DFT results

1. orthorhombic Cd2Ba (Imma): r2SCAN+rVV10 calculated band gap 0.00 eV
2. cubic TiSi2 (Fm-3m): PET-OMAD-S (machine-learned potential) atomic volume 16.7 Å3/atom; vs experiment: TiSi2 (Fddd): volume 14.14 Å³/atom (diffraction)
3. B3P4N3Se2 (P3): r2SCAN with independent particles and HSE06's gap, at 589 nm birefringence Δn at 589 nm for a photon energy below the direct gap 0.020, n at 589 nm (for ħω < direct E_g) 2.09
4. monoclinic ZnS2O7 (C2): hybrid DFT (HSE06) atomic volume 12.2 Å3/atom
5. rhombohedral Ag4Y4O9 (R3m): DFT (r2SCAN) largest site-resolved magnetic moment 0.73 μ_B, μ_0M 0.09 T, ferromagnetic stabilization energy relative to the lowest competing magnetic order 21 meV per magnetic atom
6. monoclinic Ti2K2O5 (C2/m): DFT (r2SCAN) calculated Kane energy at the minimum direct band gap 0.36 eV
7. Li2AgO2 (P-4m2): DFT (r2SCAN) ΔE_f -1.23 eV per atom
8. cubic NiSc (Pm-3m), under an applied pressure of 4 GPa: LDA (VWN) DOS near E_F (about ±0.2 eV) 0.627 states/eV per atom, mean Fermi velocity ⟨v_F⟩ 6.240 10⁵ m/s